First-principles data

With DFT (r2SCAN), we obtain for Cu1 Ga3 P2 Se2 in P-4m2 a mean atomic volume of 21 Å³/atom.
Calculations on Mg2PI in R-3m with PET-OMat-S+D3(BJ) (machine-learned potential) yield a C44 of 18.71 GPa, a ν (Hill average) of 0.244, a speed of sound (longitudinal, polycrystalline) of 4.817 km/s, an aggregate shear-wave velocity VS of 2.802 km/s and a Debye characteristic temperature from elastic data of 326.9 K.
Calculations on Ag1 La3 Se7 Si1 in P6_3 with hybrid DFT (HSE06) yield a calculated energy band gap of 2.4 eV.
With DFT (r2SCAN), we obtain for RhAs2O6 in C2/m a formation energy of -1.1 eV atom⁻¹.
With PBEsol, harmonic, we obtain for Al4 Ba1 Pt3 Zn1 in Cmcm (element: Ba) a lowest Γ-point optical phonon frequency (PBEsol, negative if imaginary) of 40 cm^-1, a highest Γ-point phonon frequency without LO-TO splitting (PBEsol) of 422 cm^-1, a PBEsol frequency of the softest cell-doubling mode (negative values denote imaginary modes) of -16 cm^-1, a PBEsol frequency of the most unstable phonon mode (negative, or 0 if no mode is unstable) of -16 cm^-1 and an upper edge of the PBEsol phonon spectrum of 425 cm^-1.
Calculations on In1 S2 Sc1 in R-3m with DFT (r2SCAN) yield a formation energy of -1.5 eV atom⁻¹.
Calculations on hcp Re in P63/mmc (+2.4% biaxial strain in the (0001) plane, other dimensions held) with PET-MAD-S 1.6 (machine-learned potential) (remark: without LO-TO splitting) yield a highest optical phonon frequency at Γ of 112 cm^-1.
Experiment gives ZnSe (P63mc) a = 3.98, c = 6.53 Å (wurtzite) and a density of 5.26 g/cm³ (wurtzite, 300 K). With DFT-PBEsol, we obtain for 2H-ZnSe a lattice parameter a of 3.980 Å, a c lattice constant of 6.540 Å, a density of 5.345 g/cm3, an average distance from each atom to its closest neighbor of 2.441 Å, a shortest Zn–neighbor distance in the first coordination shell of 2.441 Å and a maximum distance from Zn to its first-shell neighbors of 2.446 Å.
When unstrained ZnO (P63mc) is measured, the band gap is 3.37 eV (powder, 10 K, photoluminescence). Calculations on wurtzite ZnO in P6_3mc (biaxial ε∥ = -0.75%, (0001) plane) with HSE06@PBE yield a calculated minimum direct energy gap of 2.577 eV.
Calculations on Cs1 N2 P1 in C2/c (temperature: 300) with Boltzmann equation in PET-MAD, on a structure that the potential relaxed and DFT didn't yield a Tr(κL)/3 at room temperature (BTE, ML interatomic potential) of 16.28 W/m-K, a largest eigenvalue of the κl tensor at room temperature (MLIP + BTE) of 47.09 W/m-K, a lowest directional lattice thermal conductivity at room temperature from the Boltzmann transport equation with a machine-learning interatomic potential of 0.73 W/m-K, a κL anisotropy (max/min) at room temperature from the phonon BTE with an ML potential of 64.44, an average lattice thermal conductivity without isotope scattering at room temperature from the Boltzmann transport equation with a machine-learned interatomic potential of 16.35 W/m-K and an average phonon linewidth-to-frequency ratio at room temperature from the Boltzmann transport equation with a machine-learned interatomic potential of 3.2 %.
Calculations on Sb2 Sr1 Zn1 in P4/nmm (wavelength: 555, thickness: 10) with PBEsol, from the optical spectrum yield a plasma frequency ωp of the free electrons of 4.39 eV.
With DFT (r2SCAN), we obtain for Ca1 In2 Sn2 in Cmmm a density of 6.39 g/cm3, a cohesive energy per atom of 2.97 eV atom⁻¹ and a DOS at EF of 0.393 per eV per atom.